DFT results

## Sr2AlSbS5 (Cmc21)
r2SCAN results
mean ε∞: 6.06

## 6H-BaTiO3
r2SCAN results
mean ε∞: 5.45
measured: BaTiO3 (P4mm): electronic permittivity = 5.76 (square of refractive index)

## Cu8GeS6 (Pmn21)
r2SCAN results
mean ε∞: 9.90
average static dielectric constant: 16.5
average polar phonon energy: 16 meV
average phonon energy: 21 meV

## post-perovskite MgGeO3 (Cmcm)
r2SCAN results
mean ε∞: 3.60
average static dielectric constant: 21.1
average polar phonon energy: 76 meV
average phonon energy: 51 meV
measured: MgGeO3 (Pbca): static permittivity = 6.8 (polycrystal, microwave dielectric measurement)